| formula | space group | case | experiment | theory | remark | result |
|---|---|---|---|---|---|---|
| Pd8Ti2Sc | C2/m | - | - | r2SCAN meta-GGA | - | scandium 3d occupation number per atom 1.7; scandium 3d band centre (filled states only, Fermi level at zero) -2.59 eV; titanium 3d occupation number per atom 2.7; titanium 3d band centre (filled states only, Fermi level at zero) -2.52 eV; palladium 4d occupation number per atom 9.3; palladium 4d band centre (filled states only, Fermi level at zero) -3.21 eV |
| Tm2MgSe4 | Fd-3m | - | - | r²SCAN+rVV10 and r²SCAN | - | Fröhlich coupling constant α for electrons 1.30; electron polaron binding energy E_p 37 meV; electron effective mass including polaronic renormalisation 0.47 mₑ; hole–LO-phonon Fröhlich coupling α_h 1.92; h⁺ polaron binding energy 56 meV; effective mass of the hole polaron 1.4 mₑ |
| ScVCo2Sb2 | Pmn21 | - | - | r2SCAN meta-GGA | - | C11 242 GPa; C12 99.1 GPa; C13 74.8 GPa; C22 234 GPa; C23 76.8 GPa; C33 264 GPa |
| amorphous ZrO2 | - | interstitial H, mean over sites | - | r2SCAN meta-GGA | the same calculation in HSE06 failed its lab check; a learned potential made the glass | transition level ε(0/+) measured from the VBM 3.68 eV; transition level ε(-/0) measured from the VBM 2.38 eV; transition level ε(-/+) measured from the VBM 3.03 eV |
| C16H8F4N2 | C2/c | - | - | HSE06 hybrid DFT | - | calculated E_g (direct) 4.13 eV; bandgap calculated with spin–orbit coupling (SOC) 4.13 eV |
| K2TlCsI4 | P2/m | - | - | HISS | - | frequency of the lowest Γ-point optical mode (negative values denote imaginary frequencies) 23.00 1/cm |
| LiBa4Ta3O12 | P63mc | - | - | r2SCAN meta-GGA | of the electrons alone, at long wavelengths | refraction index 2.08; optical birefringence 0.0632 |
| ordered Hg0.5Zn0.5Se | I-42d | - | - | PET-OMAD-S (machine-learned potential) | - | frequency of the lowest Γ-point optical mode (negative values denote imaginary frequencies) 31.33 1/cm; directionally averaged lattice thermal conductivity κ_L at 300 K 1.392 W/(m K); κ_L (⊥ c, 300 K) 1.395 W/(m K); c-axis κ_lat at 300 K 1.385 W/(m K); isotopically pure lattice thermal conductivity κ_pure at 300 K, averaged over x, y and z 1.399 W/(m K) |
| InTi2Zr | P4/mmm | - | - | r2SCAN meta-GGA | - | ρλ product along the least favorable axis 31.6 ×10⁻¹⁶ Ω m² |
| pyrochlore Ti2Lu2O7 | - | - | - | r2SCAN meta-GGA | without LO-TO splitting | highest optical phonon frequency at Γ 802 1/cm |
| Na3DyCl6 | P21/c | Ca on Dy's site | - | r²SCAN+rVV10 with HSE06 band edges | further charges may be stable; 4f levels left out | transition level ε(-/0) measured from the VBM 1.89 eV; transition level ε(-/0) measured down from the CBM 4.88 eV |
| AgTi2Se4 | P2/m | - | - | r2SCAN meta-GGA | - | mean atomic volume 21.9 Å³/atom |
| Na4P2Se6 | C2/m | - | - | r²SCAN+rVV10 | - | crystal density 3.43 g/cc; decomposition energy (negative if stable) -29 meV atom⁻¹; E_coh 3.16 eV atom⁻¹ |
| Bi4InBa4 | P4_2/nmc | - | - | r2SCAN meta-GGA | - | shear modulus 12 GPa; Young's modulus 31 GPa |
| GaInS3 | P1 | - | GaInS3 (P61): band gap = 2.73 eV (imaging spectroscopic ellipsometry) | HSE06 hybrid DFT | - | calculated E_g (direct) 1.63 eV; bandgap calculated with spin–orbit coupling (SOC) 1.63 eV |
| Cu4Y3Ge2Si2 | Immm | - | - | r2SCAN meta-GGA | metallic, and in good metals electrons carry most of the heat | B/G 1.42; speed of sound (longitudinal) 5.77 km s⁻¹; shear-wave speed c_s 3.48 km s⁻¹; average sound velocity 3.84 km s⁻¹; Debye temperature θ_D 444 K; minimum phonon thermal conductivity 1.1 W/(m K) |
| NbKO3 | Amm2 | +1.6% biaxial strain in the (010) plane, other dimensions held | unstrained NbKO3 (orthorhombic perovskite, Amm2): highest zone-centre phonon = 602 cm⁻¹ (ceramic, 300 K, Raman scattering) | r2SCAN meta-GGA | without LO-TO splitting | highest optical phonon frequency at Γ 614 1/cm |
| PaLaGe2O8 | I-4m2 | - | - | r2SCAN meta-GGA | - | enthalpy of formation -2.85 eV atom⁻¹ |
| VNa3OS3 | Cmc2_1 | - | - | r2SCAN meta-GGA | - | C44 12.3 GPa; C55 15.0 GPa; C66 8.8 GPa |
| PdNi3Ti3As4 | Pm | - | - | r2SCAN meta-GGA | - | titanium 3d occupation number per atom 3.0; titanium 3d band centre (filled states only, Fermi level at zero) -2.35 eV; nickel 3d occupation number per atom 8.9; nickel 3d band centre (filled states only, Fermi level at zero) -2.37 eV; palladium 4d occupation number per atom 9.1; palladium 4d band centre (filled states only, Fermi level at zero) -4.17 eV |
| C3H10Cl5Hg2N | P-1 | - | - | r²SCAN+rVV10 | - | energy above the hull (EAH) 62 meV atom⁻¹; E_coh 3.30 eV atom⁻¹; crystal density 3.48 g/cc; heat of formation with spin-orbit effects included -0.472 eV atom⁻¹ |
| Bi4HfSc3 | Cmmm | - | - | r²SCAN+rVV10 | - | L* 74; colour parameter a* 0.00; color parameter b* 1; chroma C* 1 |
| stannite GaZn2CuSe4 | - | - | - | r2SCAN meta-GGA | signs depend on the cell's orientation | d14 0.0 pC/N; d36 -0.3 pC/N |
| IrO2 | P4_2/mnm | - | - | r2SCAN meta-GGA | - | temperature derivative of thermal pressure in the a direction at 300 K 2.8 MPa/K; thermal pressure coefficient along the b axis at 300 K 2.8 MPa/K; thermal pressure slope ∂P_th/∂T along c at 300 K 3.0 MPa/K |
| BeO2 | Pa-3 | - | - | r²SCAN+D3(BJ) | without LO-TO splitting | highest optical phonon frequency at Γ 971 1/cm |
| GaPtNi4 | Imma | - | - | r2SCAN meta-GGA | - | gallium 4p occupation number per atom 2.5; gallium 4p band centre (filled states only, Fermi level at zero) -4.34 eV |
| hexagonal SnMn3 | P6_3/mmc | - | - | r2SCAN meta-GGA | - | crystal density 7.13 g/cc; decomposition energy (negative if stable) 17 meV atom⁻¹; E_coh 3.28 eV atom⁻¹; density of states at the Fermi energy 0.73 per eV per atom |
| Ti2AlN(0001) on barium hydride iodide (001) | - | - | - | r²SCAN+rVV10 | - | shortest distance across the interface 2.74 angstrom; interface dipole Δ 1.29 eV |
| AuBa2As | Fm-3m | holes | - | r²SCAN+SOC | The undoped crystal's own electrons and holes change the coefficient by 10 μV/K or more up to 10¹⁸ per cm³ at 600 K and up to 10¹⁹ at 900 K, and the second set's often at heavier doping and lower temperature too. Those values hang on the gap, and on giving electrons and holes the same relaxation time. r2SCAN usually makes a gap too narrow. HSE06 gives these bands a gap of 0.86 eV | Seebeck coefficient S at T = 300 K and doping concentration 1e+18 cm⁻³ 541 μV/K; Seebeck coefficient S at T = 300 K and doping concentration 1e+19 cm⁻³ 345 μV/K; Seebeck coefficient S at T = 300 K and doping concentration 1e+20 cm⁻³ 167 μV/K; Seebeck coefficient S at T = 300 K and doping concentration 1e+21 cm⁻³ 82 μV/K |
| Pt2SrAs | I-42d | - | - | PET-MAD-S 1.6 (machine-learned potential) | - | mean atomic volume 27.1 Å³/atom |
| UBaTe4 | C2/m | - | - | r²SCAN+rVV10 | - | principal EFG component V_zz at the Ba site -3.55 ×10²¹ V/m²; EFG asymmetry parameter η at the Ba site 0.97; Ba quadrupolar coupling magnitude 20.2 MHz; highest-frequency Ba NQR line 11.6 MHz |
| InNi2Lu2 | P4/mbm | - | - | r2SCAN meta-GGA | - | shear modulus 43.5 GPa; Young's modulus 114 GPa; Poisson ratio (ν) 0.31; crystal density 10.4 g/cc; bulk modulus (K) 97.6 GPa; universal anisotropy index (5G_V/G_R + K_V/K_R − 6) 0.48 |